When Cd3HgS4 (space group Cm, No. 8) is calculated with GGA-PBEsol, the mean linear thermal expansion coefficient at 300 K is 2.703 10⁻⁶/K, the mean Grüneisen parameter at 300 K is 0.321, the heat capacity at constant pressure at 300 K is 186.00 J/(mol K) and the entropy at 298.15 K is 306.64 J/(mol K).
When MgSiO3 (R-3) is measured, the linear thermal expansion coefficient is 8.13 10⁻⁶/K (298 to 876 K, X-ray cell volumes), the linear thermal expansion coefficient is 10 10⁻⁶/K (ilmenite, along c, 298 to 876 K) and the heat capacity is 77 J/(mol K) (300 K, smoothed fit to three published calorimetric data sets). When MgSiO3 (Pbca) is measured, the Grüneisen parameter is 1.05 (single crystal, 295 K). We ran PET-OMAD-S (machine-learned potential) on akimotoite (MgSiO3) and found that its lowest optical phonon at the zone centre (negative if imaginary) is 278.1 cm⁻¹, its mean linear thermal expansion coefficient at 300 K is 6.787 10⁻⁶/K, its thermal expansion coefficient across the c axis at 300 K is 6.201 10⁻⁶/K, its thermal expansion coefficient along the c axis at 300 K is 7.959 10⁻⁶/K, its mean Grüneisen parameter at 300 K is 1.311 and its heat capacity at constant pressure at 300 K is 81.00 J/(mol K).
When NaPd3TlSe2 (space group R-3m) is calculated with PET-OMAD, quasi-harmonic to first order, at constant pressure (on a structure that the potential relaxed and DFT didn't), the heat capacity at constant pressure at 300 K by a learned potential is 175.0 J/(mol K).
When SiGe (space group R-3m, No. 166) is calculated with PET-OMAD-S (machine-learned potential), the lowest optical phonon at the zone centre (negative if imaginary) is 76.42 cm⁻¹, the mean linear thermal expansion coefficient at 300 K is 4.401 10⁻⁶/K, the thermal expansion coefficient across the c axis at 300 K is 2.925 10⁻⁶/K, the thermal expansion coefficient along the c axis at 300 K is 7.352 10⁻⁶/K, the mean Grüneisen parameter at 300 K is 0.593 and the heat capacity at constant pressure at 300 K is 43.52 J/(mol K).
We ran GGA-PBEsol on Rb2BrCl (space group P4/mmm) and found that its mean linear thermal expansion coefficient at 300 K is 39.80 10⁻⁶/K, its mean Grüneisen parameter at 300 K is 1.666, its heat capacity at constant pressure at 300 K is 104.36 J/(mol K) and its entropy at 298.15 K is 205.24 J/(mol K).
When rock-salt ScSb (space group Fm-3m) is calculated with GGA-PBEsol, the heat capacity at constant pressure at 300 K is 48.48 J/(mol K) and the entropy at 298.15 K is 70.24 J/(mol K).
We ran GGA-PBEsol on LiPdIn2 (space group Fm-3m) and found that its lowest optical phonon at the zone centre (negative if imaginary) is 124.1 cm⁻¹, its mean linear thermal expansion coefficient at 300 K is 19.38 10⁻⁶/K, its mean Grüneisen parameter at 300 K is 2.123, its heat capacity at constant pressure at 300 K is 97.84 J/(mol K) and its entropy at 298.15 K is 151.12 J/(mol K).
When BaCa2Br6 (space group Pnma, No. 62) is calculated with a learned potential, harmonic, at constant volume, on a structure that the potential relaxed and DFT didn't, the harmonic heat capacity at 298 K by a learned potential is 217.8 J/(mol K).
When KB6 (space group Pm-3m, No. 221) is calculated with PBEsol, quasi-harmonic to first order, at constant pressure, the heat capacity at constant pressure at 300 K by PBEsol is 106.4 J/(mol K).
Measurements on AlH3 (R-3c) at ambient pressure find a heat capacity of 40 J/(mol K). We ran GGA-PBEsol on AlH3 (space group R-3c, No. 167) (external pressure of 1.5 GPa) and found that its lowest optical phonon at the zone centre (negative if imaginary) is 285.0 cm⁻¹, its mean linear thermal expansion coefficient at 300 K is 7.377 10⁻⁶/K, its thermal expansion coefficient across the c axis at 300 K is 9.063 10⁻⁶/K, its thermal expansion coefficient along the c axis at 300 K is 4.005 10⁻⁶/K, its mean Grüneisen parameter at 300 K is 0.459 and its heat capacity at constant pressure at 300 K is 39.356 J/(mol K).
Measurements on Cu3Au (Pm-3m) find a Sommerfeld coefficient of 2.6 mJ/(mol K²) (ordered L1_2). When L12 Cu3Au (space group Pm-3m, No. 221) is calculated with PBEsol with the coupling to phonons, the Sommerfeld coefficient γ is 3.00 mJ/(mol K²).
We ran PBEsol, quasi-harmonic to first order, at constant pressure, with the electrons' part, if any on Ti5CuSb3 (space group P63/mcm) and found that its heat capacity at constant pressure at 300 K by PBEsol is 216.9 J/(mol K).
We ran PET-OMat, harmonic (on a structure that the potential relaxed and DFT didn't) on TaCr2H3 (space group R-3m, No. 166) (element: H) and found that its ratio of the lowest phonon gap's upper edge to its lower (1 if there is no gap) by a learned potential is 3.72, its zero-point energy by a learned potential is 136.8 meV per atom, its vibrational entropy at 298 K by a learned potential is 103.8 J/(mol K), its harmonic heat capacity at 298 K by a learned potential is 76.8 J/(mol K), its mean frequency of H's vibrations by a learned potential is 1301 cm⁻¹ and its root-mean-square displacement of H along one axis at 298 K by a learned potential is 0.131 Å.
We ran a learned potential, harmonic, at constant volume, on a structure that the potential relaxed and DFT didn't on NaMgCl3 (space group Pnma, No. 62) (element: Na) and found that its harmonic heat capacity at 298 K by a learned potential is 116.5 J/(mol K).
When Ta2C (hexagonal, P-3m1) at ambient pressure is measured, the standard entropy is 83.7 J/(mol K) (298 K). We ran PET-OMAD-S (machine-learned potential) on α-Ta2C (space group P-3m1, No. 164) (external pressure of 6 GPa) and found that its entropy at 298.15 K is 72.09 J/(mol K).
When BaTeF6 (space group Pm, No. 6) is calculated with a learned potential, harmonic, at constant volume, on a structure that the potential relaxed and DFT didn't, the harmonic heat capacity at 298 K by a learned potential is 171.2 J/(mol K).